First-principles data

| Formula | Space group | Functional | Remark | Formation enthalpy [eV/atom] | measured |
|---|---|---|---|---|---|
| Y₂TeS | R3̄m | DFT (LDA) | - | -1.91 | - |
| Ba₄ZnO₅ | I4 | DFT-r2SCAN | - | -2.39 | - |
| SrPbAlNbO₆ | F4̄3m | DFT-HSE06 | - | -2.69 | - |
| CaPb₂O₅ | P1̄ | DFT (LDA) | doubtful: it includes the strain energy of another functional's geometry | -1.68 | - |
| Hf₆NiSn₂ | P6̄2m | DFT-r2SCAN | - | -0.41 | - |
| ErVO₃ | Pnma | r²SCAN+U | - | -3.33 | - |
| NO₂ | Pnma | rev-vdW-DF2 | - | -0.20 | - |
| Ge₆Se₂Te₃S | C2 | optB86b-vdW | doubtful: it includes the strain energy of another functional's geometry | -0.17 | - |
| Cs₂BaNpO₆ | Fm3̄m | DFT-r2SCAN | - | -2.43 | - |
| CuTaF₈ | Immm | r²SCAN+rVV10 | - | -2.56 | - |
| Mn₂₃V₂O₅₀ | R3̄ | r²SCAN+U+rVV10 | - | -1.81 | - |
| Ni₃RuB₂ | C2/m | DFT-r2SCAN | - | -0.20 | - |
| TaMn₂B₄ | Immm | DFT-r2SCAN | - | -0.60 | - |
| Li₂PdGa | F4̄3m | DFT-PBEsol | - | -0.54 | - |
| LuBN₂ | R3̄c | DFT-r2SCAN | - | -1.64 | - |
| MnSn₂F₆ | C2/c | r²SCAN+U+rVV10 | - | -2.54 | - |
| CuAgAu6 | P4/mmm | DFT-r2SCAN | - | -0.04 | - |
| Ni2Pd3Au | Cmmm | DFT-PBEsol | - | 0.04 | - |
| Cd₂GaNO₂ | Cmc2₁ | DFT-HSE06 | - | -0.90 | - |
| Pd₆ZnAl₅ | Immm | DFT-r2SCAN | - | -0.85 | - |
| MnCo₅Pt₂ | I4/mmm | optB86b-vdW | - | -0.05 | - |
| Zr3Pt2NiSi3 | Imm2 | SCAN | doubtful: it includes the strain energy of another functional's geometry | -1.15 | - |
| CsScP₂S₇ | C2 | r²SCAN+rVV10 | - | -1.02 | - |
| RuAlO4 | P21/c | DFT-HSE06 | doubtful | -1.75 | - |
| CoMnTe₂ | P4̄m2 | r²SCAN+rVV10 | - | -0.24 | - |
| BiO₂ | P4₂/mnm | DFT-r2SCAN | - | -1.00 | - |
| ZnHf₄N₃ | P6₃/mmc | DFT-r2SCAN | - | -1.47 | - |
| Ba₂EuTe₃ | P3̄m1 | r²SCAN+rVV10 | - | -2.05 | - |
| CdZn₂SeTe₂ | P3m1 | DFT-r2SCAN | - | -0.60 | - |
| ZrS₃ | Cmcm | r²SCAN+rVV10 | - | -1.43 | ZrS3 (P21/m): formation enthalpy = -619.8 kJ/mol, or -1.606 eV/atom (powder, assessed value from Chemical Thermodynamics of Zirconium) |
| Pd₂SeS | Ama2 | r²SCAN+rVV10 | - | -0.42 | - |
| ScZrCuZn | P4mm | DFT-r2SCAN | - | -0.27 | - |